Computed values

PBEsol gives UFeS3 [Cmcm] (under uniaxial strain of +2.4% in the [001] direction, other dimensions fixed) a theoretical band gap of 0.00 eV. PBEsol gives Zr3Au2In [P4/mmm] a theoretical band gap of 0.00 eV. r²SCAN predicts that La2CoNiC [P4/mmm] has a theoretical band gap of 0.00 eV. TM predicts that silver(I) selenide [Pn-3m] has a theoretical band gap of 1.55 eV. Measurements on Ag2Se (β) find a band gap of 0.07 eV. HSE06 predicts that Fe4Pd4Pt [I4/mmm] has a theoretical band gap of 0.00 eV. r²SCAN predicts that Mg2NbPd2Au [I4/mmm] has a theoretical band gap of 0.00 eV. HSE06 gives BaBi2O4 [C2/m] a theoretical band gap of 3.78 eV. r²SCAN gives β-erbium disilicate (remark: 4f levels left out) a theoretical band gap of 5.44 eV. HSE06 predicts that C17H12O4 [P-1] has a theoretical band gap of 3.47 eV. HSE06 predicts that BaAuTe2 [I-42d] has a theoretical band gap of 0.00 eV. r²SCAN gives LaBiO2Se [P2_1/m] a theoretical band gap of 2.64 eV. r²SCAN predicts that Sr16HgHf7O32 [P2/m] has a theoretical band gap of 0.60 eV. HSE06 predicts that Ca3RuN3 [Cmcm] has a theoretical band gap of 0.80 eV. HSE06 predicts that Tl(BF4)F [P-1] has a theoretical band gap of 4.01 eV. HSE06 predicts that KNaCmF6 [P-3] has a theoretical band gap of 2.08 eV. MS-PBEl predicts that In4GeO3 [I4/mmm] has a theoretical band gap of 0.00 eV. HSE06 gives TiTaSi3C5 [P3m1] a theoretical band gap of 0.00 eV. HSE12 predicts that Ti2V3Ni [R-3m] has a theoretical band gap of 0.00 eV. r²SCAN predicts that NaTlCu2F8 [I422] has a theoretical band gap of 2.08 eV. PBEsol predicts that Ba2LaIrO6 [C2/m] (ε_biax = +1% in the (001) plane) has a theoretical band gap of 0.00 eV. HSE06 gives wolframite indium tantalate (ε_biax = -1% in the (010) plane) a theoretical band gap of 5.33 eV. PBE0@PBE predicts that elpasolite CABB has a theoretical band gap of 2.75 eV. When it is measured, the band gap is 1.95 eV (double perovskite, diffuse reflectance). r²SCAN predicts that Ti4NbIn3 [Cmmm] has a theoretical band gap of 0.00 eV. HSE06 predicts that In4P6N12S [Cm] has a theoretical band gap of 1.52 eV.